Calculations on mobile electrons in santite (KB5O6(OH)4·2H2O) with HSE06+SOC yield a maximum PF/τ at 300 K of 3.2 ×10¹⁰ W/(m K² s), a maximum PF/τ at 600 K of 9.1 ×10¹⁰ W/(m K² s) and a maximum PF/τ at 900 K of 16 ×10¹⁰ W/(m K² s).

With DFT-r2SCAN, we obtain for the Mo 3d level in TiMoN2 (titanium molybdenum nitride) (P4/mmm, No. 123) (reference: molybdenum, in space group 229) a binding energy relative to the Fermi level of 228.56 eV, a core-level binding energy shift of 0.66 eV, an initial-state CLS of 0.96 eV and a final-state contribution to the CLS of -0.30 eV.

With DFT-r2SCAN, we obtain for In4N12P6S (Cm, No. 8) an ε(0) of 14.2.

Calculations on Mg8AuZn2 (C2/m) with DFT-r2SCAN yield a DOS(E_F) (with SOC) of 0.29 per eV per atom.

With r2SCAN with HSE06 band edges, we obtain for a vacant O site (VO) in Rb2Na3ReO6 (rubidium sodium rhenium oxide) (C2/m, No. 12) (Wyckoff position 4i (0.3, 0, 0.67)) (remark: further charges may be stable) a trap level E_t − E_v (2+/+) of 2.19 eV and a trap depth E_c − E_t (2+/+) of 1.35 eV.

With AM05, we obtain for intermetallic GdPt2 (Fd-3m, No. 227) a lattice parameter a of 7.607 Å. As measured, GdPt2 (Fd-3m) has a = 7.577 Å (C15 Cu2Mg type).

With r2SCAN+rVV10, we obtain for SnSe (tin selenide) (I4mm, No. 107) a mean atomic volume of 26.9 Å³ per atom. Experiment gives SnSe (Fm-3m) a volume of 27.27 Å³/atom (diffraction).

With r2SCAN+D3(BJ), we obtain for Pt3NiS8 (platinum nickel sulfide) (R-3m, No. 166) (ε_biax = +0.8% in the (10-10) plane) a mean atomic volume of 19.3 Å³ per atom.